{"compound": "stishovite (silica) (SiO2)", "method": "harmonic phonons in HSE06 (as a correction to r²SCAN's)", "vibrational entropy at 298 K by HSE06 [J/(mol K)]": 23.7, "harmonic heat capacity at 298 K by HSE06 [J/(mol K)]": 40.5, "ratio of the lowest phonon gap's upper edge to its lower (1 if there is no gap) by HSE06": 1, "highest phonon at Γ without the LO shift by HSE06 [cm⁻¹]": 965, "most imaginary phonon (negative, or 0 if there is none) by HSE06 [cm⁻¹]": 0, "lowest optical phonon at Γ (negative if imaginary) by HSE06 [cm⁻¹]": 233, "measured": "standard entropy 6.13 cal/(mol K) (stishovite, 298 K), heat capacity 42.2 J/(mol K) (stishovite, 298 K, assessed from experimental data), highest zone-centre phonon 966.2 cm⁻¹ (Raman)"}
{"compound": "Au1 Ni1 Se2", "space_group": "R-3m, No. 166", "method": "r2SCAN", "energy above hull [meV/atom]": 24, "cohesive energy [eV/atom]": 3.52, "states at Fermi level [per eV per atom]": 0.29, "unenhanced Sommerfeld coefficient [mJ/(mol K²)]": 2.72, "density [g/cm³]": 8.39, "formation energy with spin-orbit coupling [eV/atom]": -0.224}
{"compound": "Au1 Ni2 Sn2", "space_group": "P3m1, No. 156", "method": "PBEsol+DMFT", "electronic heat capacity coefficient γ [mJ/(mol K²)]": 5.815}
{"compound": "Sr3PdPt6B2", "space_group": "R-3m", "method": "r2SCAN", "energy above hull [meV/atom]": 0.0, "cohesive energy [eV/atom]": 5.49, "states at Fermi level [per eV per atom]": 0.17, "unenhanced Sommerfeld coefficient [mJ/(mol K²)]": 4.8, "density [g/cm³]": 12.37, "formation energy with spin-orbit coupling [eV/atom]": -0.802}
{"compound": "ZrMoNi2Si4", "space_group": "P4mm", "method": "PBEsol+DMFT", "electronic heat capacity coefficient γ [mJ/(mol K²)]": 15.144}
{"compound": "Ca1 Ga4 O7", "space_group": "C2/c, No. 15", "method": "r2SCAN", "isochoric heat capacity (50 K) [J/(mol K)]": 37, "isochoric heat capacity (100 K) [J/(mol K)]": 97, "isochoric heat capacity (200 K) [J/(mol K)]": 178, "isochoric heat capacity (298 K) [J/(mol K)]": 223, "isochoric heat capacity (600 K) [J/(mol K)]": 275, "isochoric heat capacity (1000 K) [J/(mol K)]": 289}
{"compound": "amorphous Ta80Ti20 oxide", "method": "r²SCAN+rVV10", "remark": "a learned potential made the glass", "vibrational entropy at 300 K [k_B per atom]": 2.38, "zero-point energy [meV/atom]": 72.4}
{"compound": "La2NbN3", "space_group": "C2/c", "method": "r2SCAN", "energy above hull [meV/atom]": 21, "cohesive energy [eV/atom]": 6.24, "states at Fermi level [per eV per atom]": 0.19, "unenhanced Sommerfeld coefficient [mJ/(mol K²)]": 2.70, "density [g/cm³]": 6.88}
{"compound": "Al1 Au2 Ca1 Ga1", "space_group": "I-4m2, No. 119", "method": "r2SCAN", "energy above hull [meV/atom]": 26, "cohesive energy [eV/atom]": 3.70, "states at Fermi level [per eV per atom]": 0.45, "unenhanced Sommerfeld coefficient [mJ/(mol K²)]": 5.35, "density [g/cm³]": 8.67, "formation energy with spin-orbit coupling [eV/atom]": -0.657}
{"compound": "Hf3VCo4", "space_group": "P4/mmm", "method": "PBEsol+DMFT", "electronic heat capacity coefficient γ [mJ/(mol K²)]": 42.384}
{"compound": "Al2 Rh1 Ti1", "space_group": "P-6m2, No. 187", "method": "PBEsol", "lowest optical phonon at the zone centre (negative if imaginary) [cm⁻¹]": 132.2, "mean linear thermal expansion coefficient at 300 K [10⁻⁶/K]": 9.607, "thermal expansion coefficient across the c axis at 300 K [10⁻⁶/K]": 11.46, "thermal expansion coefficient along the c axis at 300 K [10⁻⁶/K]": 5.901, "mean Grüneisen parameter at 300 K": 1.544, "heat capacity at constant pressure at 300 K [J/(mol K)]": 93.28}
{"compound": "In2 Mg15 Sr2", "space_group": "R-3m, No. 166", "method": "r2SCAN", "energy above hull [meV/atom]": 30, "cohesive energy [eV/atom]": 1.90, "states at Fermi level [per eV per atom]": 0.32, "unenhanced Sommerfeld coefficient [mJ/(mol K²)]": 14.4, "density [g/cm³]": 2.65}
{"compound": "CdI2-type rhodium ditelluride (RhTe2)", "method": "r²SCAN+rVV10", "vibrational entropy (50 K) [J/(mol K)]": 16.8, "vibrational entropy (100 K) [J/(mol K)]": 47.1, "vibrational entropy (200 K) [J/(mol K)]": 91.2, "vibrational entropy (298 K) [J/(mol K)]": 119.7, "vibrational entropy (600 K) [J/(mol K)]": 171.0, "vibrational entropy (1000 K) [J/(mol K)]": 208.8}
{"compound": "La3 Mg1 Ru1", "space_group": "Pm-3m, No. 221", "method": "PBEsol+DMFT", "electronic heat capacity coefficient γ [mJ/(mol K²)]": 7.890}
{"compound": "As8 Fe3 Ni1", "space_group": "P2/m, No. 10", "method": "r2SCAN", "energy above hull [meV/atom]": 3, "cohesive energy [eV/atom]": 3.64, "states at Fermi level [per eV per atom]": 0.22, "unenhanced Sommerfeld coefficient [mJ/(mol K²)]": 6.1, "density [g/cm³]": 7.35}
{"compound": "Ag3 Co5", "space_group": "Pmm2, No. 25", "method": "PBEsol+DMFT", "electronic heat capacity coefficient γ [mJ/(mol K²)]": 242.16}